DFT results

| Crystal | Space group | Method | Intraband plasma frequency [eV] | measured |
|---|---|---|---|---|
| Sc4SbTe3 | P63/mmc | r2SCAN+D4, from the optical spectrum | 2.72 | - |
| rock-salt zirconium(III) nitride | - | r2SCAN+rVV10, from the optical spectrum | 8.95 | ZrN (Fm-3m): plasma energy = 7.66 eV (film, 295 K, Drude-Lorentz fit to published optical spectra) |